Measured properties

Q: What volume of the unit cell has been measured for C5H3F2NO (P-1, Z = 2, 294 K, diffraction)?
A: 259.3 Å³.

Task: give the experimental result for CsTcNClO4 (P212121, Z = 4, diffraction).
Answer: volume of the unit cell 621.9 Å³

Q: What volume of the unit cell has been measured for SnPt3 (Pm-3m, Z = 1, diffraction)?
A: 64 Å³.

Q: What volume of the unit cell has been measured for Au (fcc, Fm-3m, 4 atoms per cell, 298 K)?
A: 67.82 Å³.

Q: What volume of the unit cell has been measured for UO2 (CaF2 type, Fm-3m, Z = 4)?
A: 162.6 Å³.

Task: give the experimental result for Ti2Pd (I4/mmm, Z = 2, diffraction).
Answer: volume of the unit cell 96 Å³

Task: give the experimental result for Si (Cmcm, 24 atoms per cell, single crystal, 100 K, single-crystal X-ray diffraction).
Answer: volume of the unit cell 514.7 Å³

Task: give the experimental result for U3O8 (P-31m, Z = 1, diffraction).
Answer: volume of the unit cell 166.4 Å³

Q: What volume of the unit cell has been measured for TlCl (CsCl type (B2), Pm-3m, Z = 1)?
A: 56.53 Å³.

Task: give the experimental result for FeSe2 (Pnnm, 6 atoms per cell, 148 K, diffraction).
Answer: volume of the unit cell 99.05 Å³

Task: give the experimental result for C11H14O3 (P1, 28 atoms per cell, 293 K, diffraction).
Answer: volume of the unit cell 244.6 Å³

Q: What volume of the unit cell has been measured for TlNO3 (Pnma, 40 atoms per cell, 300 K, diffraction)?
A: 624.4 Å³.

Q: What volume of the unit cell has been measured for Sc3RhC4 (Immm, 16 atoms per cell, diffraction)?
A: 184.9 Å³.

Task: give the experimental result for BaFe2As2 (tetragonal, I4/mmm, 10 atoms per cell, 298 K).
Answer: volume of the unit cell 203.7 Å³

Task: give the experimental result for CeMgGa (P-62m, 9 atoms per cell).
Answer: volume of the unit cell 223.1 Å³

Task: give the experimental result for Er2Ti2O7 (Fd-3m, 88 atoms per cell, 295 K, powder X-ray diffraction).
Answer: volume of the unit cell 1023 Å³